First-principles data

We ran MS1 on TlCdF3 (Pm-3m) and found that its calculated Eg (direct) is 4.571 eV. When CdS (R3m) (+3% [1-100] uniaxial strain) is calculated with HSE06, the calculated Eg (direct) is 2.119 eV, the E(ε) − E(0) is 3.429 meV per atom and the applied uniaxial stress (σ > 0 for tension) is 1.637 GPa. As measured, unstrained CdS (wurtzite, P63mc) has a band gap of 2.58 eV (exciton reflectance). When Cd4Hg2Se2TeS3 (C2) is calculated with HSE06, the calculated Eg (direct) is 1.079 eV. When Pb2Sc2O5 (Pbam) (at p = 6 GPa) is calculated with HSE06, the calculated Eg (direct) is 2.581 eV. When the HgSe (100) surface (Pmmn) (film thickness 10.8 Å) is calculated with HSE06, the calculated Eg (direct) is 1.248 eV. Measurements on bulk HgSe (F-43m) find a band gap of 0.0 eV (zero-gap material). When stannite Cu2ZnGeSe4 (I-42m) (+1% [110] uniaxial strain) is calculated with HISS+SOC, the calculated Eg (direct) is 1.292 eV, the E(ε) − E(0) is 0.596 meV per atom and the applied uniaxial stress (σ > 0 for tension) is 0.879 GPa. Experiment gives unstrained Cu2ZnGeSe4 (I-4) a band gap of 1.38 eV (powder, diffuse reflectance). When MgHg2STe2 (Cm) (at p = 0.5 GPa) is calculated with PBEsol (remark: doubtful: the gap is so narrow that the bands may be crossed or inverted), the calculated Eg (direct) is 0.073 eV. When K2CuAgHf2S6 (Amm2) is calculated with HSE06, the calculated Eg (direct) is 1.777 eV and the median optical excitation energy is 6.263 eV. When CdTeMoO6 (P21212) (using the CoTeMoO6 cell parameters) is calculated with GW (G0W0@r2SCAN), the calculated Eg (direct) is 4.564 eV. Experimentally, unstrained CdTeMoO6 (tetragonal, P-421m) has a band gap of 3.59 eV. We ran HISS on the Pb2Ti3O8 (110) surface (C2/m) (film thickness 5.3 Å) and found that its calculated Eg (direct) is 4.940 eV. We ran HSE06 on GaAl3Sb3As (Pmm2) and found that its calculated Eg (direct) is 1.237 eV. We ran PBEsol on Sn5S6 (C2/m) and found that its calculated Eg (direct) is 0.418 eV. When KLuSe2 (P-3m1) is calculated with DD-r2SCANH, the calculated Eg (direct) is 4.127 eV. When wurtzite BP (P63mc) (ε = +3% along [11-20], all other strain components zero) is calculated with GW (G0W0@HSE06), the calculated Eg (direct) is 3.561 eV. When BP (F-43m) is measured, the smallest direct gap is 4.25 eV (film, photo- and electroreflectance). We ran LMBJ on NaMg2AlS4 (I-42m) ((100) biaxial strain, ε∥ = +2.4%, ε⊥ = 0) and found that its calculated Eg (direct) is 4.936 eV. When NaPt2Te3 (R-3m) is calculated with GW (G0W0@HSE06), the calculated Eg (direct) is 1.042 eV. When Pb2ZrO4 (I4/mmm) (using the Ba2ZrO4 cell parameters) is calculated with vdW-DF, the calculated Eg (direct) is 1.948 eV. We ran LDA on Ba2CaSe3 (P-3m1) and found that its calculated Eg (direct) is 1.996 eV. We ran HISS on Al3BP4 (Amm2) and found that its calculated Eg (direct) is 2.160 eV. When SrBi2O4 (C2/m) is calculated with HSE03, the calculated Eg (direct) is 3.578 eV. We ran HSE06 on cubic double perovskite Pb2ScTaO6 and found that its calculated Eg (direct) is 3.668 eV and its mh* (harmonic average over directions) is 0.464 mₑ. When CdTe (R-3m) is calculated with HSE12s, the calculated Eg (direct) is 1.546 eV. In experiments on CdTe (F-43m), the band gap is 1.45 eV (298 K). When RbMgCl3 (Pm-3m) (+1% biaxial strain in the (110) plane, other dimensions held) is calculated with r2SCAN+D4, the calculated Eg (direct) is 5.496 eV. We ran DD-r2SCANH on MgCdO2 (I-42d) (at p = 12 GPa) and found that its calculated Eg (direct) is 4.051 eV.